Task: estimate the r²SCAN+rVV10 result for CsPtHCl6 (P1).
Answer: E_above_hull 55 meV atom⁻¹, cohesive energy 2.96 eV atom⁻¹, mass density 3.69 g/cc and E_form (SOC) -1.066 eV atom⁻¹

Q: What does r2SCAN give for CsRb3Se2 (P-4m2)?
A: The electron band mass is 0.34 mₑ.

Q: What does r²SCAN+rVV10 give for Na2Pa2PuSe6 (C2/m)?
A: The formation energy per atom is -1.62 eV atom⁻¹.

Task: estimate the r²SCAN+rVV10 shifted to the HSE06 gap result for V3O6(AsO4) (P-4m2).
Answer: energy at which direct absorption first reaches 1 per micrometre 3.16 eV, computed excess of the optical onset over the energy gap 0.13 eV, energy at which direct absorption first reaches 10 per micrometre 3.98 eV, direct contribution to the absorption coefficient at 589 nm 0.00 per μm and η_max of an ideal 0.5 μm thick solar cell (direct transitions only) 3.1 %

Task: estimate the r2SCAN result for WMoPt2 (Pmm2) (remark: metallic, and in good metals electrons carry most of the heat).
Answer: Wiedemann–Franz estimate of κe at T = 300 K 41 W m-1 K-1, bulk modulus divided by modulus of rigidity 2.00, longitudinal speed of sound 5.31 km s⁻¹, shear sound velocity 2.91 km s⁻¹, vm 3.24 km s⁻¹, Debye temperature 390 K and κ_min 1.0 W m-1 K-1

Task: estimate the r²SCAN+rVV10 with HSE06 band edges result for a film of P2_1/c Pd7Se2(10-1) on Pnma MoO3(100) (remark: this method failed a lab check: a barrier's change between two metals on one substrate).
Answer: n-type Schottky barrier 0.28 eV and p-type Schottky barrier 2.92 eV

Task: estimate the LDA result for a (010) slab of InCdBr3 (Pnma) (film thickness 8.1 Å) (remark: doubtful: it includes the strain energy of another functional's geometry).
Answer: surface formation energy 0.33 J m⁻²

In experiments on LiYO2 (P21/c), the volume is 12.87 Å³/atom (diffraction).
Q: What does r2SCAN give for monoclinic LiYO2 (P21/c)?
A: The atomic volume is 13.0 Å^3/atom.

Task: estimate the r2SCAN result for Ta2Ru3Ga (P4/mmm).
Answer: plasma frequency 3.75 eV, RMS Fermi velocity 3.74 ×10⁵ m/s, ρ0 × λ 14.9 ×10⁻¹⁶ Ω m², smallest principal plasma frequency 0.82 eV, maximum Drude plasma frequency 4.55 eV and product of resistivity and electron mean free path along the most favourable axis 10.1 ×10⁻¹⁶ Ω m²

Task: estimate the r²SCAN+rVV10 result for melt-quenched amorphous Se-Ge-As (23 at.% Ge and 17 at.% As, balance Se) (remark: a learned potential made the glass; this method failed its lab check; its conductivities tend to be low).
Answer: vibrational thermal conductivity at 100 K in the Allen–Feldman model 0.132 W m-1 K-1, vibrational thermal conductivity at 150 K in the Allen–Feldman model 0.141 W m-1 K-1, vibrational thermal conductivity at 200 K in the Allen–Feldman model 0.146 W m-1 K-1, vibrational thermal conductivity at 250 K in the Allen–Feldman model 0.148 W m-1 K-1, vibrational thermal conductivity at 400 K in the Allen–Feldman model 0.150 W m-1 K-1 and vibrational thermal conductivity at 500 K in the Allen–Feldman model 0.151 W m-1 K-1

Q: What does r2SCAN give for Sc4Pt3Cu (R-3m)?
A: The interband ε2 averaged over 800–2500 nm is 33.

Q: What does HSE06 give for S on F's site in PdF4 (Fdd2) (site 16b at 0.11 0.09 0.78)?
A: The (0/+1) defect level above the top of the valence band is 1.57 eV, the (0/+1) defect level below the bottom of the conduction band is 1.41 eV, the (-1/0) defect level above the top of the valence band is 2.72 eV and the (-1/0) defect level below the bottom of the conduction band is 0.26 eV.

Q: What does r²SCAN+rVV10 give for the Pt-terminated PtCoO2(0001) (delafossite structure)–TiAl(101) interface?
A: The vertical distance across the interface is 2.00 Å.

Q: What does r2SCAN give for Ca2Au5Ga3 (P-4m2)?
A: The absorption cross section per unit volume of a small sphere in water from 400 to 700 nm is 23 μm²/μm³ and the absorption cross section per unit volume of a small sphere in water from 700 to 1350 nm is 4.7 μm²/μm³.

Task: estimate the r2SCAN result for Y2NiIr (Amm2).
Answer: computed band gap in the presence of spin-orbit coupling 0.00 eV

Task: estimate the r²SCAN+rVV10 result for CsLiPaTe4 (P2_1/m).
Answer: occupied Te 5s band centre relative to EF -11.05 eV, number of 5p electrons per tellurium atom in filled states 4.4 and occupied Te 5p band centre relative to EF -2.57 eV